Simulation summary

Formula; Space group; System; Theory; Result; expt.
ZnMnInS4; Imma; -; DFT-HSE06; computed spin-resolved band gap (one channel) 2.61 eV; -
SnRh2Sr2; Fdd2, #43; -; DFT-r2SCAN; "Bader volume averaged over Sr sites 20.1 Å^3; Bader volume averaged over Rh sites 28.4 Å^3; Bader volume averaged over Sn sites 28.2 Å^3"; -
NiTi6C4; Cmcm, #63; -; DFT-r2SCAN; "intraband plasma frequency 2.80 eV; √⟨v_F²⟩ 3.32 ×10⁵ m/s; product of resistivity and mean free path 22.3 ×10⁻¹⁶ Ω m²; smallest principal plasma frequency 1.58 eV; maximum plasma frequency 3.87 eV; electrical resistivity times electron mean free path (ρ·λ) for transport along the best axis 11.9 ×10⁻¹⁶ Ω m²"; -
VSrHO2; P4/mmm, #123; -; DFT-r2SCAN; "in-plane (ab) hole effective mass 2.0 m_e; c-axis hole mass mh,c 5.6 m_e"; -
Ga4InAg3Ca2; P-4m2, #115; -; DFT-r2SCAN; "intraband plasma frequency 5.73 eV; √⟨v_F²⟩ 8.27 ×10⁵ m/s; product of resistivity and mean free path 12.7 ×10⁻¹⁶ Ω m²; smallest principal plasma frequency 4.97 eV; maximum plasma frequency 6.08 eV; electrical resistivity times electron mean free path (ρ·λ) for transport along the best axis 11.0 ×10⁻¹⁶ Ω m²"; -
NiCaAs2; Cmcm, #63; -; DFT-r2SCAN; cell volume per atom 18.7 Å^3/atom; -
CaBa2O3; C2/c, #15; shear strain of +2.4% between the [001] and [010] directions; DFT-HSE06; computed minimum direct band gap 4.536 eV; -
GaCuSSe; I212121, #24; -; DFT-r2SCAN; computed minimum direct band gap 0.909 eV; GaCuSSe (I-42d): band gap 2.08 eV (experimental value quoted from Samanta)
AlGa2N2P; Imm2, #44; +1.5% (100) biaxial strain; DFT-HSE06; computed energy gap 0.80 eV; -
SnCuBa; P-6m2, #187; neutral Cu_Sn, supercell of 24 atoms; DFT-r2SCAN; "average nearest-neighbor outward relaxation at the defect site -0.070 Å; maximum host-atom displacement 0.070 Å"; -
α-PbAlO4B; -; hole-type charge carriers; r2SCAN+SOC; "thermopower S with 1e+18 carriers/cm³ at room temperature 534 uV/K; thermopower S with 1e+19 carriers/cm³ at room temperature 338 uV/K; thermopower S with 1e+20 carriers/cm³ at room temperature 155 uV/K; thermopower S with 1e+21 carriers/cm³ at room temperature 40 uV/K"; -
ZnCaO2; Pnma, #62; -; DFT-HSE06; computed energy gap 3.75 eV; -
BiSr3Se4; I4/mmm, #139; -; r2SCAN+rVV10; "single-crystal elastic constant C11 111 GPa; single-crystal elastic constant C12 25.3 GPa; single-crystal elastic constant C13 12.6 GPa; single-crystal elastic constant C33 131 GPa; single-crystal elastic constant C44 15.0 GPa; single-crystal elastic constant C66 12.4 GPa"; -
CrGaF3; P-1, #2; -; r2SCAN+U+rVV10; "single-crystal elastic constant C45 -5.1 GPa; single-crystal elastic constant C46 -0.2 GPa; single-crystal elastic constant C56 3.1 GPa"; -
VOI; Pmmn, #59; -; r2SCAN+U+rVV10; "E_hull 72 meV atom⁻¹; density 5.19 g/cm^3; formation enthalpy with spin-orbit coupling -1.584 eV atom⁻¹"; -
Ru5Zr2GeB2; P4/mbm, #127; -; DFT-r2SCAN; "unsigned quadrupole coupling constant (QCC) of Ge 33.8 MHz; highest nuclear quadrupole resonance frequency of germanium 5.64 MHz; principal EFG component Vzz at the B site 0.09 ×10²¹ V/m²; EFG asymmetry (B) 0.05; unsigned quadrupole coupling constant (QCC) of B 0.088 MHz; highest nuclear quadrupole resonance frequency of boron 0.044 MHz"; -